Within r2SCAN, Sc2RhPd (space group Fm-3m) is found to have a formation energy of -0.97 eV per atom. AcSb₅O₁₂ (space group R3̄m) was studied in r2SCAN, where its mean Bader basin volume (Ac) equals 19.7 Å³, its mean Bader basin volume (Sb) equals 14.5 Å³ and its mean Bader basin volume (O) equals 14.3 Å³. PtP₂O₇ (space group P2₁/c) was studied in r2SCAN, where its distance to the next valence band equals 0.12 eV. InLaBa₃O₆ (space group R3̄c) (at T = 300 K) was studied in r2SCAN, where its frequency below which heat is carried in 100 nm grains (50%) equals 63 cm-1 and its frequency below which heat is carried in 100 nm grains (90%) equals 210 cm-1. Within HSE06, W on Al's site in amorphous LaAlO3 (remark: this method missed its lab check; a learned potential made the glass) is found to have a standard deviation over sites of the vertical level above valence band (charge 0 to -1) of 0.24 eV and a standard deviation over sites of the vertical level above valence band (charge -1 to 0) of 0.25 eV. AlHfNi₂ (space group P6₃/mmc) was studied in r2SCAN, where its electrons per atom (filled shells, Ni 3d) equals 8.8, its band centre from the Fermi level (filled shells, Ni 3d) equals -2.14 eV, its electrons per atom (filled shells, Hf 5d) equals 3.1, its band centre from the Fermi level (filled shells, Hf 5d) equals -2.52 eV, its electrons per atom (filled shells, Al 3p) equals 2.5 and its band centre from the Fermi level (filled shells, Al 3p) equals -3.09 eV. SrTaO2N (space group Pmc21) was studied in r2SCAN, where its calculated least direct gap equals 1.64 eV and its calculated band gap with spin-orbit coupling equals 1.54 eV. In experiments on SrTaO2N (perovskite, I4/mcm), the band gap is 2.2 eV. In experiments on SrTaO2N (tetragonal perovskite, I4/mcm), the band gap is 2.1 eV (powder, diffuse reflectance). N(S) in tetradymite Bi₂Te₂S (at the chemical potential limit most favorable to the defect) was studied in r2SCAN+rVV10 with HSE06 band edges, where its formation energy with Fermi level at valence band top (charge +1) equals 4.40 eV, its formation energy with Fermi level at valence band top (charge 0) equals 3.70 eV and its formation energy with Fermi level at valence band top (charge -1) equals 3.71 eV. Within r2SCAN+rVV10 with HSE06 band edges, Li(Zn) in Zn₂MgTe₃ (space group Cc) (lattice site 4a (0.0 0.25 0.5), growth environment most favourable for its incorporation) is found to have a formation energy with Fermi level at valence band top (charge 0) of 1.15 eV and a formation energy with Fermi level at valence band top (charge -1) of 1.23 eV. Bi₄Ni₅Mg₄ (space group R3m) was studied in r2SCAN, where its mean Bader basin volume (Mg) equals 6.3 Å³, its mean Bader basin volume (Ni) equals 18.5 Å³ and its mean Bader basin volume (Bi) equals 30.9 Å³. TiTeSe (space group C2/m) was studied in r2SCAN+rVV10, where its interband ε2 (0.5 eV) equals 14, its interband ε2 (0.75 eV) equals 25, its interband ε2 (1 eV) equals 27, its interband ε2 (1.25 eV) equals 22, its interband ε2 (1.5 eV) equals 18 and its interband ε2 (2 eV) equals 7.6. LaAg2Zn10 (space group Fmmm) was studied in r2SCAN, where its volume equals 16.5 Å³ per atom.